Simulation summary

With r2SCAN+rVV10, we obtain for TlCuMnTe2Se (P2_1/m, No. 11) a NN Mn–Se separation of 2.52 Å, a NN Cu–Cu separation of 2.59 Å, a NN Cu–Te separation of 2.59 Å and a NN Tl–Se separation of 3.16 Å.
With HSE, we obtain for Ti3Al5 (Pmm2, No. 25) (on the lattice of Cu3Al5) a calculated E_gap of 0.0 eV.
Calculations on chromium antimony trisulfide (Pnma, No. 62) with r2SCAN+rVV10 yield a net spin moment of 0.6 μB per atom.
Calculations on Pt2Cu4Al (Cm, No. 8) with GGA-PBEsol yield a lattice constant a of 4.691 Å, a lattice constant b of 2.701 Å, a unit cell dimension c of 14.52 Å, a theoretical density of 12.19 g cm⁻³, a mean nearest-neighbour distance of 2.530 Å and a mean interatomic distance between platinum and its 12 nearest neighbouring atoms of 2.726 Å.
Calculations on the point defect V_Zn⁰ in Ni9ZnSi2 (P4/mmm, No. 123) (48-atom cell, from the pure elements) with optPBE-vdW (remark: doubtful: it includes the strain energy of another functional's geometry) yield a defect formation enthalpy ΔH_f of 1.9 eV.
Calculations on ScAl2CON (R-3m, No. 166) with GW (G0W0@r2SCAN) yield a calculated E_gap of 1.4 eV.
With r²SCAN, we obtain for Mo5N4 (R3m, No. 160) an E_f of -0.5 eV/atom.
Calculations on LiLaOS (P4/nmm, No. 129) with r2SCAN shifted to the HSE06 gap yield a direct optical absorption onset E_onset at 1 μm⁻¹ of 4.46 eV, a calculated offset of the absorption onset above the band gap of 0.29 eV, a direct optical absorption onset E_onset at 10 μm⁻¹ of 5.01 eV, an α_direct at λ = 589 nm of 0.00 per μm and an ideal solar cell efficiency η (thickness L = 0.5 μm, direct absorption) of 0.0 %.
With HSE, we obtain for ordered Cd0.75Zn0.25Se0.75Te0.25 (Cm, No. 8) (-0.75% uniaxial strain along [100]) a wavenumber of the lowest-lying optical phonon at the Brillouin zone centre (negative if imaginary) of 32.78 cm⁻¹.
With r²SCAN, we obtain for ScCu5Sn2 (P4/mmm, No. 123) a bulk modulus of 113 GPa.
Calculations on Ca2MgSbAs (Cmc2_1, No. 36) with r2SCAN and r2SCAN+rVV10 yield a refractive index for light polarized along the a axis of 2.907, a refractive index for polarisation parallel to the b-axis of 2.906 and a n_c of 2.888.
With r²SCAN, we obtain for the point defect Ag_Mn (11-fold site) in Mn2Ge (P6_3/mmc, No. 194) (8.33% Ag) an average DOS within approximately ±0.4 eV of the Fermi level of 0.579 states/eV per atom, a spin polarisation of the electronic states near the Fermi level of -32.84 %, a net magnetic moment of the simulation cell (spin only) of 38 μB and a maximum local spin moment of 3.698 μB.
With r²SCAN, we obtain for La2OSe2 (P2_1/c, No. 14) (at 600 K) a κ_L,a of 1.1 W/m-K, a κ_L,b of 1.4 W/m-K and a LTC along the c-axis of 1.3 W/m-K.
With GGA-PBEsol, we obtain for BiSO (I4/mmm, No. 139) a theoretical density of 7.686 g cm⁻³, a mean nearest-neighbour distance of 2.246 Å, a lattice constant a of 3.909 Å, a unit cell dimension c of 14.53 Å and a mean radius of the first coordination shell around the sulfur site of 2.066 Å.
Calculations on chalcopyrite silver gallium selenide (I-42d, No. 122) with MS2 yield a volume per atom of 25 A^3/atom. In the lab, it shows a volume of 24.26 Å³/atom (diffraction).
Calculations on Cs2TlRuOF5 (I4mm, No. 107) with r²SCAN yield an average electron effective mass of 40.00 m_0.
With r²SCAN, we obtain for MgAu12Al6 (R-3) an electric field gradient (EFG) V_zz at magnesium nuclei of 2.13 ×10²¹ V/m², an asymmetry parameter of the electric field gradient at Mg of 0.00, a magnitude of C_Q(Mg) of 10.3 MHz, a highest Mg NQR frequency of 3.08 MHz, an electric field gradient (EFG) V_zz at aluminum nuclei of 2.42 ×10²¹ V/m² and an asymmetry parameter of the electric field gradient at Al of 0.99.
Calculations on Mn3Fe(PO4)6 (R3) with r2SCAN+U yield a log-log slope of magnetic moment versus volume of 0.88 and an incompressibility K of 62.2 GPa.
Calculations on B2 ScRh (Pm-3m, No. 221) with r²SCAN yield a degree of current spin polarization (negative when minority-spin dominated) of 0.00 %, a minimum plasma frequency over all directions of 4.55 eV, a maximum plasma frequency over all directions of 4.55 eV, a resistivity–mean free path product of 17.4 10⁻¹⁶ Ω m², a ρ × λ (best axis) of 17.4 10⁻¹⁶ Ω m² and a ρ × λ (worst-case axis) of 17.4 10⁻¹⁶ Ω m².
With r2SCAN with spin–orbit coupling, we obtain for C3H5KN4O3S (P21/c) a r²SCAN energy gap with spin-orbit interaction of 4.53 eV.
Calculations on interstitial Fe in CaFeO2 (P-421m) with r2SCAN+U yield a Fe binding energy (one added atom) of -4.80 eV, an excess volume of the cell with one added Fe atom over the pristine cell of 12.1 Å3 and a net cell magnetic moment change ΔM for one added Fe atom of 2 μB.
Calculations on CaBeOsO5 (C2/c, No. 15) with r²SCAN yield a plasma energy of 1.12 eV, an rms electron group velocity at E_F of 1.56 ×10⁵ m/s, a ρ_0λ product of 65.7 ×10⁻¹⁶ Ω m², a lowest Drude plasma frequency of 0.47 eV, a ħω_p (max) of 1.38 eV and a best-axis ρλ of 44.4 ×10⁻¹⁶ Ω m².
Calculations on a rutile RuO2(101)/chalcopyrite CuBS2(110) junction with r2SCAN+rVV10 yield a d_min (film–substrate) of 1.34 Å and an interface dipole Δ of 0.10 eV.
With r²SCAN, we obtain for SrCaZnN2 (I4mm, No. 107) an rms displacement of N along c at 298 K of 0.082 Å and a 298 K rms displacement ⟨u_⊥c²⟩^(1/2) of nitrogen atoms of 0.102 Å.